## Ca4IrO6 in No. 167, Zr substituting for Ca (6-fold site), 1 out of 16
TASK results
total spin magnetic moment of the cell: 2 Bohr magnetons
maximum atom-resolved spin moment: 0.540 Bohr magnetons

## Gd2Cr2C3 in No. 12
r2SCAN results
formation energy per atom: -0.3 eV/atom

## Bi2TeO6 in Cmce, (110) surface, ending in O over Bi
r2SCAN results
surface energy σ: 1.0 J/m2

## Ca3Pd20Si6 in No. 225
r2SCAN results
R(450 nm): 46 %
R(550 nm): 50 %
R(633 nm): 59 %
R(650 nm): 61 %

## CrSi2 in Fddd, +3% biaxial strain in the (001) plane
GAM results
average volume per atom: 11 Å^3/atom
experiment: unstrained CrSi2 (P6422): volume = 12.02 Å³/atom (diffraction)

## Ba3Zr2S7 in I4/mmm
HSE06 with spin–orbit coupling results
thermopower of the undoped material at 600 K assuming DOS-proportional scattering: -1040 μV/K
thermopower of the undoped material at 900 K assuming DOS-proportional scattering: -722 μV/K

## a-ZrO2, Ce substituting for Zr, site-averaged
HSE06 results
remark: this method failed its lab check; a learned potential made the glass
acceptor ionization energy (0/-1): 3.05 eV
(0/-1) defect level below the bottom of the conduction band: 2.16 eV

## CsIn3F10 in No. 51
r2SCAN shifted to the HSE06 gap results
refractive index in the long-wavelength limit: 1.50
electronic dielectric constant: 2.25
n(589 nm): 1.51
long-wavelength Δn: 0.012
birefringence at 589 nm: 0.013
ν_d: 76

## YIrGa in No. 62, Ti substituting for Y, 1 out of 8
PBEsol results
near-Fermi-level density of states (DOS, window half-width ≈ 0.4 eV): 0.561 states/eV per atom

## Y2PTe in No. 166
LDA results
average volume per atom: 24 Å^3/atom

## BaSr2TiO5 in No. 71
r2SCAN results
absolute value of eQV_zz/h at the strontium nucleus: 50.1 MHz
highest Sr NQR frequency: 8.13 MHz
zz component of the Ti electric-field-gradient tensor in its principal axis system: 1.59 ×10²¹ V/m²
(V_xx − V_yy)/V_zz at the Ti site: 0.55
absolute value of eQV_zz/h at the titanium nucleus: 9.51 MHz
highest Ti NQR frequency: 1.97 MHz

## Sr2MgZn7 in P-4m2
r2SCAN results
ε_2 at 3 eV excluding the intraband (Drude) term: 7.4
ε_2 at 5 eV excluding the intraband (Drude) term: 3.3

## Au7In2Ge2 in No. 12
r2SCAN results
germanium 4s occupation number per atom: 1.7
germanium 4s band centre (filled states only, Fermi level at zero): -8.33 eV
germanium 4p occupation number per atom: 2.6
germanium 4p band centre (filled states only, Fermi level at zero): -3.94 eV

## Mo5Ge3C in No. 193
r2SCAN results
mean Mo Bader volume: 14.2 Å^3
mean Ge Bader volume: 15.5 Å^3
mean C Bader volume: 8.9 Å^3

## CaFe2Si3 in No. 63
r2SCAN results
iron 3d occupation number per atom: 7.1
iron 3d band centre (filled states only, Fermi level at zero): -2.41 eV
silicon 3p occupation number per atom: 3.1
silicon 3p band centre (filled states only, Fermi level at zero): -4.32 eV

## lithium thiogallate in No. 115
PET-OMat-S (machine-learned potential) results
relative energy E_rel (reference: I-42d ordering): 17.87 meV per atom

## HfZr5C4 in C2/m
r2SCAN results
mean Hf Bader volume: 11.5 Å^3
mean Zr Bader volume: 16.8 Å^3
mean C Bader volume: 14.9 Å^3

## ordered Hf0.5Zr1.5Sn in No. 115
r2SCAN results
unscreened plasma frequency: 2.93 eV
Fermi-surface rms average of v_F: 3.32 ×10⁵ m/s
ρ_0 × λ: 21.1 ×10⁻¹⁶ Ω m²
smallest intraband plasma frequency: 1.75 eV
highest plasma frequency ω_p in any direction: 3.37 eV
ρλ along the most favorable axis: 16.2 ×10⁻¹⁶ Ω m²

## N2SeS2O2 in C2/c, As on S's site
the study of a defect in DD-RSH-CAM (with r2SCAN+rVV10's lattice and size correction) results
DD-RSH-CAM donor ionization energy: 2.73 eV
defect acceptor ionization energy E_A − E_V from DD-RSH-CAM: 1.87 eV
min(E_T − E_V, E_C − E_T) for the deepest defect level in DD-RSH-CAM: 1.76 eV

## ZrSn2Se4 in Pbam, temperature: 900, bands: hse06, carriers: electrons, doping: 19
AMSET without the carriers' screening of phonons (r2SCAN's bands fitted to HSE06's, with spin-orbit coupling) results
thermoelectric power from AMSET for 10¹⁹ electrons/cm³ at 900 K: -518 μV/K
AMSET power factor at 900 K and optimal electron doping: 13.1 μW/(cm K²)
AMSET power factor at 900 K and optimal electron doping along the most favourable axis: 38.3 μW/(cm K²)
AMSET peak σS² along the most favourable axis divided by σS² along the least favourable axis at equal n-type doping and 900 K: 141.1
peak n-type ZT at 900 K with an assumed lattice thermal conductivity: 0.84

## Sb2Se2S in R-3m
TASK results
computed difference between the minimum direct gap and the fundamental gap with the TASK functional: 0.00 eV

## La2Ag3AuAl4 in P-4m2
r2SCAN results
average Bader charge of La: 1.54 e
average Bader charge of Ag: -1.79 e
average Bader charge of Au: -1.98 e
average Bader charge of Al: 1.06 e

## NbRe in No. 65
MS2 results
formation energy per atom: -0.1 eV/atom

## a-InSiAsSe (atomic ratio In:Si:As:Se = 14:19:7:60)
r2SCAN+rVV10 results
remark: a learned potential made the glass
gravimetric density: 4.112 g/cm3
Young modulus: 18.925 GPa
average atomic coordination: 2.897
mean nearest-neighbour bond distance: 2.446 Å
formation energy: -0.407 eV/atom